Calculated properties

YMgZn11 (C2/m)
functional: r²SCAN
reflectance (λ = 450 nm): 71 %
reflectance (λ = 550 nm): 70 %
reflectance (λ = 633 nm): 67 %
reflectance (λ = 650 nm): 66 %

strontium tellurite (Pnma, No. 62)
functional: r²SCAN
atomic volume: 17.3 Å³/atom
lab value: SrTeO3 (C2): volume = 17.89 Å³/atom (295 K, diffraction)

AgAuTe2 (P3m1)
functional: optB88-vdW
atomic volume: 32.0 Å³/atom

PtCuO2 (Pmmm, No. 47)
functional: r²SCAN+U
bulk resistivity times mean free path along the axis where the product is largest: 49.7 ×10⁻¹⁶ Ω m²

Cu3Rh3S8 (R-3m, No. 166)
functional: mBEEF
density of states N(E) averaged over approximately EF ± 0.4 eV: 0.614 states/eV per atom

CrAlCu2O4 (P-3m1, No. 164), at 300 K
functional: r²SCAN+U
lattice thermal conductivity κL in the a direction: 48 W/(m·K)
lattice contribution to the b-axis thermal conductivity: 48 W/(m·K)
lattice thermal conductivity κl in the c direction: 67 W/(m·K)

Pb4Sb6S13 (P1, No. 1)
functional: DFT-LDA
calculated minimum direct band gap: 0.943 eV

P2Se7 (P-1, No. 2)
functional: r²SCAN+rVV10
energy above hull (E_hull): 0.0 meV per atom
energy of cohesion: 2.93 eV/atom
crystal density: 4.17 g/cc